Simulation summary

At the DFT-PBEsol level, monoclinic Cu2Al2SO3 (Cm) shows a Hill shear modulus of 51.04 GPa, an isotropic Young's modulus in the Voigt–Reuss–Hill (VRH) scheme of 136.7 GPa, a Poisson's ratio νH in the Hill approximation of 0.339, a longitudinal sound speed in the polycrystalline material of 6.563 km s⁻¹, a shear sound speed (polycrystalline) of 3.239 km s⁻¹ and a θD from elastic constants of 484.7 K. According to MACE-MPA-0 (machine-learned potential), orthorhombic ordered Ag2In0.5Ga0.5 (Amm2) (1:1 superlattice) has a Hill shear modulus of 15.31 GPa, an isotropic Young's modulus in the Voigt–Reuss–Hill (VRH) scheme of 42.54 GPa, an ω_max(Γ) of the simulation cell of 137.2 cm^-1, a Poisson's ratio νH in the Hill approximation of 0.390, a longitudinal sound speed in the polycrystalline material of 3.044 km s⁻¹ and a shear sound speed (polycrystalline) of 1.295 km s⁻¹. According to MACE-MPA-0 (machine-learned potential), Mo4SiGe (Pmc21) has a Hill shear modulus of 66.91 GPa, an isotropic Young's modulus in the Voigt–Reuss–Hill (VRH) scheme of 183.5 GPa, a Poisson's ratio νH in the Hill approximation of 0.372, a longitudinal sound speed in the polycrystalline material of 6.006 km s⁻¹, a shear sound speed (polycrystalline) of 2.715 km s⁻¹ and a θD from elastic constants of 371.4 K. According to PET-OMAD-S (machine-learned potential), cubic Pd3PtAl8 (Pm-3m) has a Hill shear modulus of 44.94 GPa, an isotropic Young's modulus in the Voigt–Reuss–Hill (VRH) scheme of 120.3 GPa, an ω_max(Γ) of the simulation cell of 325.4 cm^-1, a mixing energy relative to PdAl2 and PtAl2 in the Fm-3m structure of 1.552 meV per atom, a Poisson's ratio νH in the Hill approximation of 0.339 and a longitudinal sound speed in the polycrystalline material of 5.575 km s⁻¹. At the DFT-HSE06 level, monoclinic BaSr2TeS2 (Cc) shows a Hill shear modulus of 25.11 GPa, an isotropic Young's modulus in the Voigt–Reuss–Hill (VRH) scheme of 62.51 GPa, a mixing energy relative to BaSr2S3 and BaSr2Te3 in the C2/c structure of 47.64 meV per atom, a Poisson's ratio νH in the Hill approximation of 0.245, a longitudinal sound speed in the polycrystalline material of 4.174 km s⁻¹ and a shear sound speed (polycrystalline) of 2.427 km s⁻¹. At the rVV10 level, monoclinic Sn5SiAs6 (Cm) shows a Hill shear modulus of 19.66 GPa, an isotropic Young's modulus in the Voigt–Reuss–Hill (VRH) scheme of 49.22 GPa and a Poisson's ratio νH in the Hill approximation of 0.252. At the EAM (force field) level, Co7Cu (Fm-3m) shows a Hill shear modulus of 61.10 GPa, an isotropic Young's modulus in the Voigt–Reuss–Hill (VRH) scheme of 163.9 GPa, an elastic modulus C11 of 211.2 GPa, an elastic modulus C12 of 152.2 GPa, an elastic modulus C44 of 99.11 GPa and a Poisson's ratio νH in the Hill approximation of 0.341. At the DFT-PBEsol level, TiMnRhGe (F-43m) shows a Hill shear modulus of 107.7 GPa, an isotropic Young's modulus in the Voigt–Reuss–Hill (VRH) scheme of 279.0 GPa, an elastic modulus C11 of 376.6 GPa, an elastic modulus C12 of 152.9 GPa and an elastic modulus C44 of 105.0 GPa. At the SevenNet-l3i5 (machine-learned potential) level, orthorhombic Co4Hf2Si3Ge (Amm2) shows a Hill shear modulus of 54.43 GPa, an isotropic Young's modulus in the Voigt–Reuss–Hill (VRH) scheme of 148.6 GPa, an ω_max(Γ) of the simulation cell of 457.9 cm^-1, a mixing energy relative to Co2HfSi2 and Co2HfGe2 in the I4/mmm structure of -10.05 meV per atom, a Poisson's ratio νH in the Hill approximation of 0.365 and a longitudinal sound speed in the polycrystalline material of 5.301 km s⁻¹. According to DFT-r2SCAN, double perovskite Ba2MnMoO6 has a Hill shear modulus of 67.87 GPa, an isotropic Young's modulus in the Voigt–Reuss–Hill (VRH) scheme of 174.5 GPa, an elastic modulus C11 of 207.5 GPa, an elastic modulus C12 of 99.80 GPa, an elastic modulus C44 of 79.26 GPa and a largest on-site spin moment of 4.457 μB. Experimentally, it has an ordered moment of 3.87 μB (for Mn, in a non-collinear model, at 1.5 K, by neutron diffraction, on a powder). According to PET-OMat-S (machine-learned potential), trigonal Al2B6N5P3 (P3m1) has a Hill shear modulus of 132.8 GPa, an isotropic Young's modulus in the Voigt–Reuss–Hill (VRH) scheme of 326.2 GPa, an elastic modulus C11 of 360.0 GPa, an elastic modulus C12 of 134.8 GPa, an elastic modulus C13 of 61.17 GPa and an elastic modulus C33 of 583.5 GPa. At the PET-OMat-S (machine-learned potential) level, orthorhombic Nb2WCo4Pt (Pmmm) shows a Hill shear modulus of 98.30 GPa, an isotropic Young's modulus in the Voigt–Reuss–Hill (VRH) scheme of 256.7 GPa, a Poisson's ratio νH in the Hill approximation of 0.306, a longitudinal sound speed in the polycrystalline material of 5.369 km s⁻¹, a shear sound speed (polycrystalline) of 2.840 km s⁻¹ and a θD from elastic constants of 395.6 K.